Computed values

| Formula | Symmetry | System | Functional | Cell volume per atom [Å^3/atom] | measured |
|---|---|---|---|---|---|
| KHgCl3 | #221 | - | PET-MAD-S 1.6 (machine-learned potential) | 29 | - |
| silicon(IV) selenide (SiSe2) | #72 | - | DFT (r2SCAN) | 31 | volume 28.25 Å³/atom (diffraction) |
| MgTaRu2 | #225 | - | DFT (r2SCAN) | 15 | - |
| Y5Cu4Ga | #123 | - | DFT (r2SCAN) | 21 | - |
| ZrTa3C4 | #12 | uniaxial strain ε = -1.6% along [100] | PET-OMAD-S (machine-learned potential) | 11 | - |
| Hf2CoIr | #225 | - | DFT (r2SCAN) | 17 | - |
| BaS2F10 | #15 | - | r2SCAN+rVV10 | 14 | - |
| Sc2PdGa | #123 | - | DFT (r2SCAN) | 18 | - |
| Dy3ScAlS7 | #173 | - | r2SCAN+rVV10 | 21 | - |
| RbTlSc2S4 | #187 | - | DFT (r2SCAN) | 24 | - |
| ordered In0.75Al0.25As0.75Sb0.25 | #25 | - | DFT-PBEsol | 28 | - |
| BaLa2BeS5 | #14 | - | DFT (r2SCAN) | 23 | - |
| spinel MgSc2Se4 | Fd-3m | - | DFT (r2SCAN) | 25 | - |
| RbS2IO8 | #12 | - | DFT (r2SCAN) | 18 | - |
| TlCuRhCl6 | C2 | - | r2SCAN+U+rVV10 | 26 | - |
| HfPt7 | Fm-3m | - | TM | 15 | - |
| ordered In0.25Al0.75N | #38 | - | PET-OMat-S (machine-learned potential) | 12 | - |
| V4O9 | #60 | - | r2SCAN+U | 13 | V4O9 (Pnma): volume 11.76 Å³/atom (diffraction) |
| PdGeSbO6 | C2/c | - | DFT (r2SCAN) | 11 | - |
| La6MgAl5 | #65 | - | DFT (r2SCAN) | 28 | - |
| Ca3Ag2Ge4 | #12 | - | DFT (r2SCAN) | 23 | - |
| TiNb4S8 | P63/mmc | - | DFT (r2SCAN) | 18 | - |
| Rb15Ag8Tb8CuCl48 | R3m | - | r2SCAN+rVV10 | 30 | - |
| Fe2NiGa | #123 | - | DFT (r2SCAN) | 12 | Fe2NiGa (Fm-3m): volume 12.07 Å³/atom (diffraction) |
| Ni2Cu3Al3 | P-62m | - | DFT (r2SCAN) | 12 | - |
| InNaS | R-3m | - | DFT-PBEsol | 27 | - |
| HfSiSe | P4/nmm | - | DFT (r2SCAN) | 19 | volume 18.27 Å³/atom (diffraction) |
| Sr2Ag6In | #164 | - | DFT (r2SCAN) | 23 | - |
| fergusonite lutetium orthotantalate | #15 | biaxially strained by +0.5% in the (001) plane | DFT (r2SCAN) | 12 | unstrained LuTaO4 (P2/c): volume 11.92 Å³/atom (diffraction) |
| TeSeO4 | #46 | biaxially strained by -1.5% in the (100) plane | DFT-PBEsol | 15 | unstrained TeSeO4 (P1): volume 15.14 Å³/atom (diffraction) |
| CBrN | R3m | - | rVV10 | 21 | - |
| ordered Cu2Se2.5S0.5 | #59 | - | DFT (r2SCAN) | 19 | - |